We ran r2SCAN on Sc5Pd3 [#193] and found that its intraband plasma frequency is 2.43 eV, its r.m.s. Fermi speed is 2.22 ×10⁵ m/s, its resistivity–mean free path product (ρλ) is 19.7 ×10⁻¹⁶ Ω m², its lowest free-carrier plasma energy is 2.22 eV, its ω_p,max is 2.79 eV and its product of resistivity and electron mean free path along the most favourable axis is 15.5 ×10⁻¹⁶ Ω m².
When ScMg3Ag2 [#26] is calculated with r2SCAN, the intraband plasma frequency is 3.42 eV, the r.m.s. Fermi speed is 4.10 ×10⁵ m/s, the resistivity–mean free path product (ρλ) is 18.9 ×10⁻¹⁶ Ω m², the lowest free-carrier plasma energy is 2.51 eV, the ω_p,max is 4.13 eV and the product of resistivity and electron mean free path along the most favourable axis is 13.6 ×10⁻¹⁶ Ω m².
When CaLa2Zn [#123] is calculated with r2SCAN, the intraband plasma frequency is 2.88 eV, the r.m.s. Fermi speed is 3.21 ×10⁵ m/s, the resistivity–mean free path product (ρλ) is 20.7 ×10⁻¹⁶ Ω m², the lowest free-carrier plasma energy is 2.88 eV, the ω_p,max is 2.89 eV and the product of resistivity and electron mean free path along the most favourable axis is 19.9 ×10⁻¹⁶ Ω m².
We ran r2SCAN on HfWMn2 [#123] and found that its intraband plasma frequency is 4.31 eV, its r.m.s. Fermi speed is 6.52 ×10⁵ m/s, its resistivity–mean free path product (ρλ) is 17.8 ×10⁻¹⁶ Ω m², its lowest free-carrier plasma energy is 4.30 eV, its ω_p,max is 4.31 eV and its product of resistivity and electron mean free path along the most favourable axis is 17.4 ×10⁻¹⁶ Ω m².
We ran r2SCAN on Y4Au3Ge [#25] and found that its intraband plasma frequency is 2.97 eV, its r.m.s. Fermi speed is 4.07 ×10⁵ m/s, its resistivity–mean free path product (ρλ) is 25.0 ×10⁻¹⁶ Ω m², its lowest free-carrier plasma energy is 1.18 eV, its ω_p,max is 4.15 eV and its product of resistivity and electron mean free path along the most favourable axis is 12.4 ×10⁻¹⁶ Ω m².
When La3Zn7Ga4 [#12] is calculated with r2SCAN, the intraband plasma frequency is 3.02 eV, the r.m.s. Fermi speed is 5.05 ×10⁵ m/s, the resistivity–mean free path product (ρλ) is 29.1 ×10⁻¹⁶ Ω m², the lowest free-carrier plasma energy is 2.36 eV, the ω_p,max is 3.33 eV and the product of resistivity and electron mean free path along the most favourable axis is 23.1 ×10⁻¹⁶ Ω m².
We ran r2SCAN on BaPd2Ag [#166] and found that its intraband plasma frequency is 5.14 eV, its r.m.s. Fermi speed is 8.85 ×10⁵ m/s, its resistivity–mean free path product (ρλ) is 16.5 ×10⁻¹⁶ Ω m², its lowest free-carrier plasma energy is 2.63 eV, its ω_p,max is 6.02 eV and its product of resistivity and electron mean free path along the most favourable axis is 12.2 ×10⁻¹⁶ Ω m².
We ran r2SCAN on Y6Ru2In [#71] and found that its intraband plasma frequency is 1.52 eV, its r.m.s. Fermi speed is 1.68 ×10⁵ m/s, its resistivity–mean free path product (ρλ) is 38.9 ×10⁻¹⁶ Ω m², its lowest free-carrier plasma energy is 1.33 eV, its ω_p,max is 1.62 eV and its product of resistivity and electron mean free path along the most favourable axis is 34.7 ×10⁻¹⁶ Ω m².
When Y2Cu2Bi [#127] is calculated with r2SCAN, the intraband plasma frequency is 3.02 eV, the r.m.s. Fermi speed is 4.24 ×10⁵ m/s, the resistivity–mean free path product (ρλ) is 26.7 ×10⁻¹⁶ Ω m², the lowest free-carrier plasma energy is 2.60 eV, the ω_p,max is 3.73 eV and the product of resistivity and electron mean free path along the most favourable axis is 15.5 ×10⁻¹⁶ Ω m².
When FeCu3 [#187] is calculated with r2SCAN, the intraband plasma frequency is 7.09 eV, the r.m.s. Fermi speed is 7.34 ×10⁵ m/s, the resistivity–mean free path product (ρλ) is 8.35 ×10⁻¹⁶ Ω m², the lowest free-carrier plasma energy is 6.66 eV, the ω_p,max is 7.30 eV and the product of resistivity and electron mean free path along the most favourable axis is 7.55 ×10⁻¹⁶ Ω m².
We ran r2SCAN on NiZn8Ga2 [C2/m] and found that its intraband plasma frequency is 5.88 eV, its r.m.s. Fermi speed is 9.38 ×10⁵ m/s, its resistivity–mean free path product (ρλ) is 14.2 ×10⁻¹⁶ Ω m², its lowest free-carrier plasma energy is 4.64 eV, its ω_p,max is 7.29 eV and its product of resistivity and electron mean free path along the most favourable axis is 9.83 ×10⁻¹⁶ Ω m².
When Yb2RhOsO6 [#12] is calculated with r2SCAN, the intraband plasma frequency is 0.70 eV, the r.m.s. Fermi speed is 0.45 ×10⁵ m/s, the resistivity–mean free path product (ρλ) is 55.6 ×10⁻¹⁶ Ω m², the lowest free-carrier plasma energy is 0.47 eV, the ω_p,max is 0.87 eV and the product of resistivity and electron mean free path along the most favourable axis is 36.1 ×10⁻¹⁶ Ω m².
We ran r2SCAN on CaNi2Si [#166] and found that its intraband plasma frequency is 5.69 eV, its r.m.s. Fermi speed is 6.45 ×10⁵ m/s, its resistivity–mean free path product (ρλ) is 10.2 ×10⁻¹⁶ Ω m², its lowest free-carrier plasma energy is 2.28 eV, its ω_p,max is 6.77 eV and its product of resistivity and electron mean free path along the most favourable axis is 7.30 ×10⁻¹⁶ Ω m².
When MgIr2Si [#63] is calculated with r2SCAN, the intraband plasma frequency is 5.22 eV, the r.m.s. Fermi speed is 4.85 ×10⁵ m/s, the resistivity–mean free path product (ρλ) is 10.7 ×10⁻¹⁶ Ω m², the lowest free-carrier plasma energy is 2.77 eV, the ω_p,max is 6.76 eV and the product of resistivity and electron mean free path along the most favourable axis is 7.29 ×10⁻¹⁶ Ω m².
We ran r2SCAN on Pt [I4/mmm] and found that its intraband plasma frequency is 5.96 eV, its r.m.s. Fermi speed is 4.83 ×10⁵ m/s, its resistivity–mean free path product (ρλ) is 7.19 ×10⁻¹⁶ Ω m², its lowest free-carrier plasma energy is 5.84 eV, its ω_p,max is 6.21 eV and its product of resistivity and electron mean free path along the most favourable axis is 6.79 ×10⁻¹⁶ Ω m². In the lab, Pt (Fm-3m) shows a plasma energy of 5.15 eV (Drude fit by eye to infrared optical constants).
When Sc4CS2 [#65] is calculated with r2SCAN, the intraband plasma frequency is 3.37 eV, the r.m.s. Fermi speed is 4.29 ×10⁵ m/s, the resistivity–mean free path product (ρλ) is 19.5 ×10⁻¹⁶ Ω m², the lowest free-carrier plasma energy is 2.61 eV, the ω_p,max is 4.30 eV and the product of resistivity and electron mean free path along the most favourable axis is 12.4 ×10⁻¹⁶ Ω m².
We ran r2SCAN on hafnium silicon selenide [#129] and found that its intraband plasma frequency is 3.45 eV, its r.m.s. Fermi speed is 7.45 ×10⁵ m/s, its resistivity–mean free path product (ρλ) is 33.4 ×10⁻¹⁶ Ω m², its lowest free-carrier plasma energy is 1.24 eV, its ω_p,max is 4.13 eV and its product of resistivity and electron mean free path along the most favourable axis is 23.9 ×10⁻¹⁶ Ω m².
We ran r2SCAN on Ca2NiZn4Ga3 [#115] and found that its intraband plasma frequency is 5.07 eV, its r.m.s. Fermi speed is 6.47 ×10⁵ m/s, its resistivity–mean free path product (ρλ) is 13.3 ×10⁻¹⁶ Ω m², its lowest free-carrier plasma energy is 3.83 eV, its ω_p,max is 5.60 eV and its product of resistivity and electron mean free path along the most favourable axis is 10.9 ×10⁻¹⁶ Ω m².
When YSc2Rh [Immm] is calculated with r2SCAN, the intraband plasma frequency is 3.90 eV, the r.m.s. Fermi speed is 3.67 ×10⁵ m/s, the resistivity–mean free path product (ρλ) is 12.8 ×10⁻¹⁶ Ω m², the lowest free-carrier plasma energy is 3.34 eV, the ω_p,max is 4.59 eV and the product of resistivity and electron mean free path along the most favourable axis is 10.9 ×10⁻¹⁶ Ω m².
We ran r2SCAN on La2MgZn3Ga4 [P-4m2] and found that its intraband plasma frequency is 4.28 eV, its r.m.s. Fermi speed is 6.92 ×10⁵ m/s, its resistivity–mean free path product (ρλ) is 19.5 ×10⁻¹⁶ Ω m², its lowest free-carrier plasma energy is 3.73 eV, its ω_p,max is 4.53 eV and its product of resistivity and electron mean free path along the most favourable axis is 17.8 ×10⁻¹⁶ Ω m².
We ran r2SCAN on Ca2Au3Si [#8] and found that its intraband plasma frequency is 3.59 eV, its r.m.s. Fermi speed is 5.29 ×10⁵ m/s, its resistivity–mean free path product (ρλ) is 22.0 ×10⁻¹⁶ Ω m², its lowest free-carrier plasma energy is 3.14 eV, its ω_p,max is 3.92 eV and its product of resistivity and electron mean free path along the most favourable axis is 19.1 ×10⁻¹⁶ Ω m².
When SbAs2P [#160] is calculated with r²SCAN+rVV10, the intraband plasma frequency is 2.19 eV, the r.m.s. Fermi speed is 7.15 ×10⁵ m/s, the resistivity–mean free path product (ρλ) is 76.3 ×10⁻¹⁶ Ω m², the lowest free-carrier plasma energy is 2.13 eV, the ω_p,max is 2.29 eV and the product of resistivity and electron mean free path along the most favourable axis is 67.9 ×10⁻¹⁶ Ω m².
When Ti4Ta2Ge5 [#72] is calculated with r2SCAN, the intraband plasma frequency is 1.57 eV, the r.m.s. Fermi speed is 1.85 ×10⁵ m/s, the resistivity–mean free path product (ρλ) is 41.3 ×10⁻¹⁶ Ω m², the lowest free-carrier plasma energy is 1.25 eV, the ω_p,max is 1.72 eV and the product of resistivity and electron mean free path along the most favourable axis is 35.6 ×10⁻¹⁶ Ω m².
We ran r2SCAN on La3Cu9In2 [Immm] and found that its intraband plasma frequency is 3.40 eV, its r.m.s. Fermi speed is 3.84 ×10⁵ m/s, its resistivity–mean free path product (ρλ) is 18.3 ×10⁻¹⁶ Ω m², its lowest free-carrier plasma energy is 3.16 eV, its ω_p,max is 3.71 eV and its product of resistivity and electron mean free path along the most favourable axis is 15.3 ×10⁻¹⁶ Ω m².